DFT results

According to DFT (PBEsol), K2HBr (P4/mmm) has a direction-averaged optical dielectric constant of 2.703, a direction-averaged n(0) of 1.644 and a birefringence (ne − no) of -0.004.
According to DFT (PBEsol), corundum-type In2O3 (remark: doubtful) has a direction-averaged optical dielectric constant of 5.104 and a direction-averaged n(0) of 2.259. As measured, In2O3 (Ia-3) has an electronic permittivity of 4.5 and a refractive index of 2.1.
According to DFT (PBE), CdHgZnS3 (Cm, no. 8) (remark: doubtful) has a direction-averaged optical dielectric constant of 7.860 and a direction-averaged n(0) of 2.804.
At the DFT (PBE) level, rocksalt KBr shows a direction-averaged optical dielectric constant of 2.499, a direction-averaged n(0) of 1.581 and a birefringence (ne − no) of 0.000. In the lab, KBr (Fm-3m) shows an electronic permittivity of 2.39 (rock salt) and a refractive index of 1.56 (at 632 nm).
According to DFT (PBEsol), HgZn2S3 (P3m1) (remark: doubtful) has a direction-averaged optical dielectric constant of 7.735, a Tr(κL)/3 at room temperature of 2.563 W/m-K, a κph(300 K) perpendicular to the c axis of 3.149 W/m-K, a c-axis lattice thermal conductivity at room temperature of 1.391 W/m-K, a κl,avg (300 K, no isotope scattering) of 2.641 W/m-K and a direction-averaged n(0) of 2.781.
At the DFT-LDA level, Ga4P3As (P-4m2, no. 115) (remark: doubtful) shows a direction-averaged optical dielectric constant of 11.68 and a direction-averaged n(0) of 3.418.
According to DFT (PBEsol), HfO2 (P42/nmc, no. 137) (+1% uniaxial strain along [001]) has a direction-averaged optical dielectric constant of 5.113. When unstrained HfO2 (phase not stated) is measured, the electronic permittivity is 4 (refractive index squared).
At the DFT-LDA level, Li4H3I (Pm-3m, no. 221) shows a direction-averaged optical dielectric constant of 4.314, a direction-averaged n(0) of 2.077 and a birefringence (ne − no) of 0.000.
According to PBE+D4, GaP (-2% biaxial strain in the (111) plane) has a direction-averaged optical dielectric constant of 10.16 and a direction-averaged n(0) of 3.188. Experiment gives unstrained GaP (F-43m) an electronic permittivity of 9.1 (300 K). Experiment gives unstrained GaP (zincblende, F-43m) a refractive index of 3.452 (300 K).
According to DFT (PBEsol), cubic SrTiO3 (Pm-3m, no. 221) (started as Pm-3m) has a direction-averaged optical dielectric constant of 6.358, a direction-averaged n(0) of 2.521 and a birefringence (ne − no) of 0.000. As measured, it has an electronic permittivity of 5.2 (perovskite) and a refractive index of 2.41 (cubic, 298 K). As measured, SrTiO3 (phase not stated) has a size of the birefringence of 0.001 (single crystal, 99% 18O-substituted, ferroelectric, approximate low-temperature maximum, zero field, rotating analyzer).
At the DFT (PBEsol) level, Cd2PbS3 (I-4m2) (remark: doubtful) shows a direction-averaged optical dielectric constant of 6.734 and a direction-averaged n(0) of 2.595.
At the DFT (PBE) level, rutile (TiO2) shows a direction-averaged optical dielectric constant of 7.924 and a direction-averaged n(0) of 2.815. Experimentally, it has an electronic permittivity of 7.37 (rutile, weighted mean over directions) and a refractive index of 2.616 (rutile, at 589 nm, lower of two principal indices).
According to DFT-LDA, Rb4I3F (Pm-3m) has a direction-averaged optical dielectric constant of 2.780, a direction-averaged n(0) of 1.667 and a birefringence (ne − no) of 0.000.
At the DFT (PBEsol) level, Cs3NaCl4 (Pm-3m, no. 221) shows a direction-averaged optical dielectric constant of 2.492, a direction-averaged n(0) of 1.579 and a birefringence (ne − no) of 0.000.
At the DFT (PBEsol) level, Cs4ClF3 (Pm-3m, no. 221) shows a direction-averaged optical dielectric constant of 2.394, a direction-averaged n(0) of 1.547 and a birefringence (ne − no) of 0.000.
At the PBE+D3(BJ) level, wurtzite BN (-3% uniaxial strain along [11-20]) shows a direction-averaged optical dielectric constant of 4.594. When unstrained BN (phase not stated) is measured, the electronic permittivity is 4.5 (optical dielectric constant).
At the DFT (PBEsol) level, cuprite Cu2O (at 15 GPa) (remark: doubtful) shows a direction-averaged optical dielectric constant of 12.18 and a direction-averaged n(0) of 3.490. In the lab, Cu2O (Pn-3m) at ambient pressure shows an electronic permittivity of 6.46 and a refractive index of 2.787 (at 589 nm).
At the DFT (PBEsol) level, Sr2ZnP2 (I4/mmm, no. 139) (remark: doubtful) shows a direction-averaged optical dielectric constant of 7.664 and a direction-averaged n(0) of 2.768.
According to DFT (PBEsol), B1 SrS has a direction-averaged optical dielectric constant of 4.848, a Tr(κL)/3 at room temperature of 12.75 W/m-K, a κl,avg (300 K, no isotope scattering) of 12.86 W/m-K, a direction-averaged n(0) of 2.202 and a birefringence (ne − no) of 0.000. In experiments on it, the electronic permittivity is 4.36 (rock-salt) and the refractive index is 2.107 (at 589 nm, tabulated sodium D-line value).
According to DFT (PBEsol), Al2AsSb (P-4m2, no. 115) (remark: doubtful) has a direction-averaged optical dielectric constant of 11.27 and a direction-averaged n(0) of 3.358.
According to DFT (PBEsol), Ba2TiPbO6 (Fm-3m, no. 225) has a direction-averaged optical dielectric constant of 6.139.
At the DFT (PBE) level, Li2TaSbO6 (R-3) shows a direction-averaged optical dielectric constant of 4.652, a direction-averaged n(0) of 2.157 and a birefringence (ne − no) of 0.083.
According to DFT (PBEsol), Al4AsP3 (P-43m, no. 215) (remark: doubtful) has a direction-averaged optical dielectric constant of 8.610, a Tr(κL)/3 at room temperature of 45.63 W/m-K, a κl,avg (300 K, no isotope scattering) of 45.63 W/m-K and a direction-averaged n(0) of 2.934.
At the DFT (PBE) level, Na8SO3 (Pm-3m, no. 221) shows a direction-averaged optical dielectric constant of 3.441, a direction-averaged n(0) of 1.855 and a birefringence (ne − no) of 0.000.